Calculated properties

Task: estimate the DFT (r2SCAN) result for Ba$_{2}$YBiO$_{6}$ (space group C2/m).
Answer: band center of the strongest IR absorption 546 cm-1, integrated molar absorption coefficient of the strongest IR band 1152 km/mol, total infrared intensity 8432 km/mol and highest polar longitudinal optical phonon frequency 654 cm-1

Task: estimate the r2SCAN+rVV10 result for C$_{10}$H$_{6}$CaN$_{4}$O$_{4}$ (space group I4$_{1}$/amd).
Answer: conduction-band effective mass parallel to the ab plane 3.5 m0 and electron effective mass along [001] 11 m0

Q: What does r2SCAN+rVV10 with HSE06 band edges give for I-42d MgGeP2(100) on P63mc ZnO(11-20)?
A: The valence band offset ΔE$_{v}$ (positive if lower in ZnO) is 1.65 eV and the conduction band offset ΔE$_{c}$ (positive if lower in ZnO) is 1.21 eV.

Task: estimate the DFT (r2SCAN) result for Fe$_{7}$SnN$_{2}$ (space group P4/mmm).
Answer: magnetic moment at the Sn site -0.06 Bohr magnetons and magnetic moment at the N site 0.06 Bohr magnetons

Q: What does r2SCAN+rVV10 give for C$_{22}$H$_{32}$N$_{2}$O$_{5}$ (space group P1)?
A: The average Bader volume of C is 8.7 Å³, the average Bader volume of H is 6.7 Å³, the average Bader volume of O is 15.8 Å³ and the average Bader volume of N is 13.3 Å³.

In experiments on unstrained CdTe (F-43m), the volume is 34.01 Å³/atom (diffraction).
Task: estimate the PBEsol+D3(BJ) result for CdTe (+1.5% uniaxial strain along [110]).
Answer: V/N 33 Å³/atom

Q: What does DFT (r2SCAN) give for Ba$_{2}$CoIr$_{3}$As$_{4}$ (space group C222)?
A: The V/N is 21 Å³/atom.

Q: What does DFT (r2SCAN) give for Y2PtZn (space group Amm2)?
A: The Re ε$_{r}$ at 633 nm wavelength is -8.8 and the imaginary part of the relative permittivity at 633 nm is 13.

Task: estimate the DFT (r2SCAN) result for CsNdO$_{2}$ (space group P6$_{3}$/mmc) (at 300 K).
Answer: median free path ℓ of the phonons that carry heat 17 nm, median speed of heat-carrying phonons 2.4 km s⁻¹ and median τ$_{ph}$ (heat carriers) 8.2 ps

Task: estimate the DFT (r2SCAN) result for Pt$_{2}$Ge (space group P6$_{3}$/mmc) (on the lattice of Ni2Ge).
Answer: wavenumber of the lowest-lying optical phonon at the Brillouin zone centre (negative if imaginary) 86.98 cm-1

Q: What does r2SCAN+rVV10 give for Y$_{6}$InSi$_{2}$Te$_{3}$ (space group C2/m)?
A: The volume-normalized absorption cross section of a small nanosphere in water (400–700 nm) is 16 μm²/μm³ and the volume-normalized absorption cross section of a small nanosphere in water (700–1350 nm) is 8.8 μm²/μm³.

Task: estimate the r2SCAN+rVV10 result for Cd2Sn2SbAs3 (space group C2) (at 600 K).
Answer: force from third-order IFCs as % of that from second-order IFCs at classical thermal displacements 27, four-phonon scattering as a percentage of all scattering of heat-carrying phonons 29 and percentage of lattice thermal conductivity from wave-like tunnelling 5